First-principles data

PBE predicts that trigonal B₃Cu₂S₄ (space group P3̄m1, trigonal) has a cell volume per atom of 15.1 Å3/atom.
r²SCAN gives monoclinic sodium iron sulfide Na₅FeS₄ (space group P2₁/m, monoclinic) an E_form of -1.14 eV per atom.
r²SCAN predicts that triclinic sodium tin chloride Na₃Sn₂Cl₇ (space group P1, triclinic) has a high-frequency dielectric constant of 3.15.
AM05 predicts that cubic Sc-Pd compound ScPd₃ (space group Pm3̄m, cubic) (constrained to the TiPd₃ lattice) has a mean density of states in a window of roughly ±0.2 eV centred on EF of 0.682 states/eV per atom and an average vF of 3.724 10⁵ m/s.
r²SCAN predicts that orthorhombic V-Ir compound VIr₂ (space group Pnma, orthorhombic) has a cell volume per atom of 13.8 Å3/atom.
r²SCAN gives BaSr2Sb2 (space group P-3m1) a density of 4.30 g/cc, an E_hull (compound itself excluded from the hull) of -3 meV per atom and a crystal binding energy relative to isolated atoms of 3.42 eV per atom.
r²SCAN predicts that rhombohedral Sc-Au compound ScAu (space group R3̄m, rhombohedral) has a mean density of states in a window of roughly ±0.4 eV centred on EF of 0.673 states/eV per atom.
HSE06@PBE gives RbYS2 (space group R-3m) (-3% biaxial strain in the (0001) plane, other dimensions held) a theoretical band gap of 3.06 eV. In the lab, RbYS2 (R-3m) shows a band gap of 4.04 eV (doped, band edge in photoluminescence excitation).